Simulation summary

W2Ca3O7 (I4/mmm, No. 139) was studied in LDA (remark: doubtful: it includes the strain energy of another functional's geometry), where its ΔEf equals -2.79 eV atom⁻¹.
Within r2SCAN, Nb2Co3Ni3 (Pmmm) is found to have an average interband dielectric loss factor ε″ over the 800–2500 nm band of 38.
Fe3Ti2Si4 (Cmce, No. 64) was studied in r2SCAN+SOC, where its Ti orbital moment for magnetization along the a axis equals 0.003 μ_B.
AlGa3O6 (R3) was studied in LDA, where its directionally averaged hole effective mass (harmonic mean) equals 1.439 mₑ.
GaNi4Mg3 (I4/mmm, No. 139) was studied in r2SCAN, where its magnetic moment equals 0.15 Bohr magnetons per atom.
AlPSeS3 (P1, No. 1) was studied in r2SCAN, where its electron density-of-states effective mass equals 0.86 mₑ, its CB effective density of states at 300 K equals 2e+19 per cm³, its E_CB2 − E_CB1 equals 1.26 eV, its effective mass of holes equals 1.4 mₑ, its hole DOS mass mdh equals 1.7 mₑ and its 300 K effective density of valence-band states NV equals 5.4e+19 per cm³.
Within r2SCAN, Dy4Na5Si4O16F (I-4, No. 82) is found to have a zz component of the Si electric-field-gradient tensor in its principal axis system of 1.24 ×10²¹ V/m², a η of the EFG at Si of 0.27, a zz component of the F electric-field-gradient tensor in its principal axis system of -4.18 ×10²¹ V/m² and a η of the EFG at F of 0.00.
C20H24As2Cl2O4S4 (P-1, No. 2) was studied in r2SCAN+rVV10, where its electron density-of-states effective mass equals 4.3 mₑ, its CB effective density of states at 300 K equals 2.2e+20 per cm³, its E_CB2 − E_CB1 equals 0.01 eV, its effective mass of holes equals 10 mₑ, its hole DOS mass mdh equals 8.2 mₑ and its 300 K effective density of valence-band states NV equals 5.9e+20 per cm³.
Within r2SCAN, InCu2S3 (Fdd2, No. 43) is found to have a Cu–S nearest-neighbor distance of 2.27 Å and an In–S nearest-neighbor distance of 2.46 Å.
Within PBEsol, YSc2Al (P4mm) is found to have a mean atomic volume of 23.3 Å³ per atom.
Within vdW-DF2, Ag2GeS3 (Cmc21, No. 36) is found to have a unit cell dimension a of 12.345 Å, a length of lattice vector b of 7.303 Å and a c of 6.759 Å. Experimentally, it has a = 11.791, b = 7.079, c = 6.344 Å (diffraction, on the paper's own axes).
Within r2SCAN, ScPd2Pt5 (I4/mmm) is found to have a per-atom electron population of the occupied Sc(3d) states of 1.8, an occupied Sc 3d band centre relative to EF of -3.31 eV, a per-atom electron population of the occupied Pd(4d) states of 9.3, an occupied Pd 4d band centre relative to EF of -2.63 eV, a per-atom electron population of the occupied Pt(5d) states of 8.9 and an occupied Pt 5d band centre relative to EF of -3.37 eV.
La2Ta2C3 (C2/m) was studied in r2SCAN (remark: the magnetic order is undecided), where its magnetic moment equals 0.04 Bohr magnetons per atom.
LiMoF6 (C2/m) was studied in r2SCAN+U, where its opposite-spin valence band edge below the VBM equals 2.97 eV and its energy of the other spin channel's band edge above the conduction band minimum equals 0.54 eV.
Within HSE06, Sc(OH)Br2·5H2O (P-1, No. 2) is found to have a calculated E_gap of 5.55 eV.
Within r2SCAN+U, Fe5O8 (C2/m) (at 600 K) is found to have a κ_lat (a axis) of 2.7 W/m-K, a κL along b of 3.7 W/m-K and a κL along c of 3.7 W/m-K.
Within r2SCAN+rVV10, Au(111) on W5Si3(101) (W5Si3 structure) is found to have a separation work of 2.75 J/m^2, a metal–substrate work of adhesion Wa (not exceeding 2σ_metal) of 2.45 J/m^2, a contact angle of 0 deg and a metal–substrate distance of 2.02 Å.
Tl2CeBr6 (R-3) was studied in r2SCAN+rVV10, where its hole eff. mass (ab plane) equals 2.8 mₑ and its c-axis hole effective mass equals 10 mₑ.
Within r2SCAN+SOC, Ni4Co25 (I-43m, No. 217) is found to have a Ni orbital moment for magnetization along the a axis of 0.046 μ_B.
Within r2SCAN+SOC, electrons in the conduction band of Ag2SiSe3 (P21/c, No. 14) is found to have a maximum power factor divided by relaxation time at 300 K of 1.7 ×10¹⁰ W/(m K² s), a maximum power factor divided by relaxation time at 600 K of 4.6 ×10¹⁰ W/(m K² s) and a maximum power factor divided by relaxation time at 900 K of 12 ×10¹⁰ W/(m K² s).
Within r2SCAN, Ni4BP (C2/c) is found to have a ΔEf of -0.35 eV atom⁻¹.
Within r2SCAN+rVV10, monoclinic Fe3Se4 is found to have a ΔEf of -0.33 eV atom⁻¹. In the lab, Fe3Se4 (C2/m) shows a formation enthalpy of -235 kJ/mol (powder, 298.15 K, assessed thermochemical data).
Nb2NiO6 (Pbcn, No. 60) was studied in r2SCAN+U, where its percent expansion of the a axis for 1% volume expansion equals 0.32, its axial strain εb (%) at a volume strain of 1% equals 0.41 and its percent change in lattice parameter c per 1% change in volume equals 0.28.
Ni4CaO6 (Cmcm, No. 63) was studied in r2SCAN, where its mean atomic volume equals 9.7 Å³ per atom.
NdPO4 (P21/c) was studied in r2SCAN, where its electron–LO-phonon coupling constant αe equals 3.99, its electron polaron stabilization energy equals 244 meV, its polaron-renormalized electron effective mass equals 4.0 mₑ, its dimensionless Fröhlich hole–phonon coupling constant equals 6.57 and its mean LO phonon frequency ωLO equals 58 meV.
TiMgCu2S4 (I-42m, No. 121) was studied in r2SCAN (remark: without LO-TO splitting), where its ω_max(Γ) equals 413 cm-1.
Within HSE06, ZnTe (P6422, No. 181) (+2.25% [0001]/[1-100] shear strain) is found to have a calculated E_gap of 1.27 eV. In the lab, unstrained ZnTe (F-43m) shows a band gap of 2.26 eV (bulk).
MnHoTeO6 (C2/c, No. 15) was studied in r2SCAN+U (remark: 4f levels left out), where its energy above the hull (EAH) equals 2 meV/atom, its D_calc equals 6.64 g/cm³, its total moment (4f moments not included) equals 0.00 μB per formula unit and its DFT+SOC formation energy equals -2.282 eV atom⁻¹.
Within r2SCAN, ZnBa2O3 (C2/c, No. 15) is found to have a mean on-site interatomic force constant (IFC) for Ba of 101 N/m, a mean on-site interatomic force constant (IFC) for Zn of 176 N/m and a mean on-site interatomic force constant (IFC) for O of 112 N/m.
Within rVV10, CTe2 (Pbcn, No. 60) (remark: doubtful) is found to have a CBM effective mass of 0.60 mₑ.
Rh6MnMg5 (Cmmm, No. 65) was studied in r2SCAN, where its second-order elastic constant C44 equals 87.3 GPa, its second-order elastic constant C55 equals 87.0 GPa and its second-order elastic constant C66 equals 55.1 GPa.
Within r2SCAN+rVV10, C4H10N4Na2O7 (P-1, No. 2) is found to have an energy above the hull (EAH) of 426 meV/atom, an E_coh of 4.10 eV atom⁻¹ and a D_calc of 1.80 g/cm³.